r2SCAN meta-GGA run on calcite LuBO3 (space group R-3c) finished: mean linear expansion coefficient α at 300 K = 2.458 ×10⁻⁶ K⁻¹, Grüneisen coefficient at a temperature of 300 K = 0.476, isobaric heat capacity C_p at T = 300 K = 81.35 J/(mol K), S_298.15 = 87.25 J/(mol K); vs measured: linear thermal expansion coefficient = 1.5 10⁻⁶/K (calcite, along a)
r2SCAN meta-GGA run on GaB3N4 (space group No. 215) finished: mean linear expansion coefficient α at 300 K = 2.893 ×10⁻⁶ K⁻¹, Grüneisen coefficient at a temperature of 300 K = 1.034, isobaric heat capacity C_p at T = 300 K = 93.12 J/(mol K), S_298.15 = 53.568 J/(mol K)
PET-OMAD-S (machine-learned potential) run on NiAuIn4 intermetallic (space group No. 123) finished: mean linear expansion coefficient α at 300 K = 16.67 ×10⁻⁶ K⁻¹, Grüneisen coefficient at a temperature of 300 K = 2.039, isobaric heat capacity C_p at T = 300 K = 149.94 J/(mol K), S_298.15 = 252.90 J/(mol K)
PET-OMAD-S (machine-learned potential) run on Lu2Si2O7 (space group C2/m) finished: mean linear expansion coefficient α at 300 K = -1.973 ×10⁻⁶ K⁻¹, Grüneisen coefficient at a temperature of 300 K = -0.353, isobaric heat capacity C_p at T = 300 K = 195.9 J/(mol K), S_298.15 = 208.0 J/(mol K); vs measured: linear thermal expansion coefficient = 5.4 10⁻⁶/K (polycrystal, 295 to 1523 K, dilatometry up to 1250 °C)
DFT-LDA run on Rb2HCl (space group No. 123) finished: mean linear expansion coefficient α at 300 K = 29.25 ×10⁻⁶ K⁻¹, Grüneisen coefficient at a temperature of 300 K = 1.330, isobaric heat capacity C_p at T = 300 K = 93.56 J/(mol K), S_298.15 = 159.40 J/(mol K)
PET-OMAD-S (machine-learned potential) run on MgNi3Sc4 intermetallic (space group No. 229) finished: mean linear expansion coefficient α at 300 K = 14.68 ×10⁻⁶ K⁻¹, Grüneisen coefficient at a temperature of 300 K = 1.749, isobaric heat capacity C_p at T = 300 K = 191.28 J/(mol K), S_298.15 = 269.92 J/(mol K)
r2SCAN meta-GGA run on MgO2 (space group Pa-3) finished: mean linear expansion coefficient α at 300 K = 8.068 ×10⁻⁶ K⁻¹, Grüneisen coefficient at a temperature of 300 K = 1.131, isobaric heat capacity C_p at T = 300 K = 53.52 J/(mol K), S_298.15 = 40.89 J/(mol K)
PET-OMAD-S (machine-learned potential) run on Rh (space group No. 225) finished: mean linear expansion coefficient α at 300 K = 8.422 ×10⁻⁶ K⁻¹, Grüneisen coefficient at a temperature of 300 K = 2.409, isobaric heat capacity C_p at T = 300 K = 23.83 J/(mol K), S_298.15 = 29.74 J/(mol K); vs measured: linear thermal expansion coefficient = 8.5 10⁻⁶/K (fcc, 293 to 373 K), Grüneisen parameter = 2.29 (298 K), heat capacity = 5.98 cal/(mol K) (fcc, 298 K), standard entropy = 31.5 J/(mol K) (298.15 K, evaluated compilation)
r2SCAN meta-GGA run on zinc-blende BiIn finished: mean linear expansion coefficient α at 300 K = 4.424 ×10⁻⁶ K⁻¹, Grüneisen coefficient at a temperature of 300 K = 0.457, isobaric heat capacity C_p at T = 300 K = 49.04 J/(mol K), S_298.15 = 100.90 J/(mol K); vs measured: BiIn (P4/nmm): linear thermal expansion coefficient = -86 10⁻⁶/K (along c, 300 K); BiIn (B10 tetragonal, P4/nmm): Grüneisen parameter = 0.6 (298 K, approximate value)
PET-OMAD-S (machine-learned potential) run on CsCl-type AlRu finished: mean linear expansion coefficient α at 300 K = 8.295 ×10⁻⁶ K⁻¹, Grüneisen coefficient at a temperature of 300 K = 1.818, isobaric heat capacity C_p at T = 300 K = 44.98 J/(mol K), S_298.15 = 50.68 J/(mol K)
r2SCAN meta-GGA run on zirconium tin oxide (ZrSnO4) (space group No. 109) finished: mean linear expansion coefficient α at 300 K = 2.828 ×10⁻⁶ K⁻¹, Grüneisen coefficient at a temperature of 300 K = 0.698, isobaric heat capacity C_p at T = 300 K = 114.00 J/(mol K), S_298.15 = 109.50 J/(mol K)
r2SCAN meta-GGA run on TaAs2 (space group P-1) finished: mean linear expansion coefficient α at 300 K = 6.710 ×10⁻⁶ K⁻¹, Grüneisen coefficient at a temperature of 300 K = 1.345, isobaric heat capacity C_p at T = 300 K = 70.56 J/(mol K), S_298.15 = 91.20 J/(mol K)
PET-OMAD-S (machine-learned potential) run on barium aluminum niobium oxide (Ba2AlNbO6) (space group No. 225) finished: mean linear expansion coefficient α at 300 K = 9.167 ×10⁻⁶ K⁻¹, Grüneisen coefficient at a temperature of 300 K = 1.710, isobaric heat capacity C_p at T = 300 K = 202.8 J/(mol K), S_298.15 = 203.8 J/(mol K)
r2SCAN meta-GGA run on InGa2Al2P5 (space group I-4m2) finished: mean linear expansion coefficient α at 300 K = 3.815 ×10⁻⁶ K⁻¹, Grüneisen coefficient at a temperature of 300 K = 0.583, isobaric heat capacity C_p at T = 300 K = 214.5 J/(mol K), S_298.15 = 253.3 J/(mol K)
DFT (PBEsol) run on YCd (space group R-3m) finished: mean linear expansion coefficient α at 300 K = 11.76 ×10⁻⁶ K⁻¹, Grüneisen coefficient at a temperature of 300 K = 1.363, isobaric heat capacity C_p at T = 300 K = 51.00 J/(mol K), S_298.15 = 92.52 J/(mol K)
r2SCAN meta-GGA run on hexagonal WN (space group No. 187) finished: mean linear expansion coefficient α at 300 K = 9.511 ×10⁻⁶ K⁻¹, Grüneisen coefficient at a temperature of 300 K = 3.321, isobaric heat capacity C_p at T = 300 K = 43.50 J/(mol K), S_298.15 = 51.00 J/(mol K)